Calculated properties

Ba$_6$MgAg$_2$ [#71]
functional: r2SCAN meta-GGA
volume per atom: 46.1 Å³ per atom

Mg2TiO4 [Imma], at 8 GPa
functional: rigid-ion Morse (force field)
volume per atom: 10.4 Å³ per atom

SrBiRuO6 [P-31c]
functional: r2SCAN meta-GGA
volume per atom: 14.9 Å³ per atom

Ba2Au5Ga2 [P4/mmm]
functional: r2SCAN meta-GGA
volume per atom: 24.5 Å³ per atom

Zr$_5$Fe$_3$ [#123]
functional: r2SCAN meta-GGA
volume per atom: 18.3 Å³ per atom

scheelite LiLuF$_4$
functional: r2SCAN meta-GGA
volume per atom: 11.4 Å³ per atom

AuIn$_2$SnBi [#156], biaxial ε$_∥$ = +3%, (0001) plane
functional: r2SCAN meta-GGA
volume per atom: 28.1 Å³ per atom

Hg3SeS2 [Cc]
functional: r2SCAN meta-GGA
volume per atom: 27.2 Å³ per atom

SrMg$_{30}$CrO$_{32}$ [#123]
functional: r2SCAN+U
volume per atom: 9.6 Å³ per atom

LiRa$_4$Bi$_3$O$_{12}$ [#229]
functional: r2SCAN meta-GGA
volume per atom: 16.0 Å³ per atom

VFe4Pd15 [P4/mmm]
functional: r2SCAN meta-GGA
volume per atom: 14.4 Å³ per atom

Sr2AuAsO6 [C2/m], +0.75% biaxial strain in the (010) plane
functional: MACE-MPA-0 (machine-learned potential)
volume per atom: 14.0 Å³ per atom

KBiTi$_2$O$_6$ [#146]
functional: MACE-MPA-0 (machine-learned potential)
volume per atom: 12.7 Å³ per atom

K$_2$Co(HPO$_3$)$_2$·2H$_2$O [#12]
functional: r2SCAN+U
volume per atom: 11.6 Å³ per atom
experiment: volume 11.56 Å³/atom (295 K, diffraction)

OsNF$_3$ [#63]
functional: r2SCAN+rVV10
volume per atom: 11.7 Å³ per atom

Sr$_3$Pt$_4$Ge$_4$ [#71]
functional: r2SCAN meta-GGA
volume per atom: 21.9 Å³ per atom

Y2RhSi3 [P63/mmc]
functional: r2SCAN meta-GGA
volume per atom: 19.0 Å³ per atom

VS2 [R3m], -2.4% uniaxial strain along [1-100]
functional: r2SCAN+rVV10
volume per atom: 17.4 Å³ per atom

GaNbWS$_5$ [#6]
functional: r2SCAN+rVV10
volume per atom: 18.4 Å³ per atom

MnFePtNi [Pmmm], at 3 GPa
functional: DFT (PBEsol)
volume per atom: 12.2 Å³ per atom

CdHg3ZnS5 [R3m], at 1 GPa
functional: Stillinger-Weber (force field)
volume per atom: 23.6 Å³ per atom

Sc$_4$SbTe$_4$ [#12], under uniaxial strain of -1% in the [001] direction
functional: DFT (PBEsol)
volume per atom: 26.5 Å³ per atom

laitakarite (Bi$_4$Se$_3$) [#166], biaxial ε$_∥$ = -2%, (10$\bar{1}$0) plane
functional: r2SCAN+D3(BJ)
volume per atom: 29.9 Å³ per atom
experiment: unstrained Bi4Se3 (R-3m): volume 30.08 Å³/atom (diffraction)

ZnC$_2$O$_4$ [#14]
functional: r2SCAN meta-GGA
volume per atom: 10.4 Å³ per atom

CH$_7$N$_7$O$_4$ [#7], under 3 GPa
functional: SCAN+rVV10
remark: doubtful: the cell isn't fully relaxed
volume per atom: 7.8 Å³ per atom
experiment: CH7N7O4 (Pc) at ambient pressure: volume 9.59 Å³/atom (293 K, diffraction)

RbLaF$_4$ [#62]
functional: r2SCAN meta-GGA
volume per atom: 16.8 Å³ per atom
experiment: volume 16.84 Å³/atom (295 K, diffraction)

YCo$_2$Zn [#160]
functional: PET-OMat-S (machine-learned potential)
volume per atom: 17.0 Å³ per atom

In$_3$Ga$_4$SbAs$_6$ [#8]
functional: DFT (PBEsol)
volume per atom: 25.7 Å³ per atom

ZrSb$_2$H [#160]
functional: optB86b-vdW
volume per atom: 20.9 Å³ per atom

Sr$_2$Ca$_4$SeTe$_5$ [#12], under uniaxial strain of +2% in the [010] direction
functional: DFT (PBEsol)
volume per atom: 32.1 Å³ per atom

YCoC [#123]
functional: r2SCAN meta-GGA
volume per atom: 15.3 Å³ per atom

Hf$_3$ZrB$_4$ [#6]
functional: r2SCAN meta-GGA
volume per atom: 13.1 Å³ per atom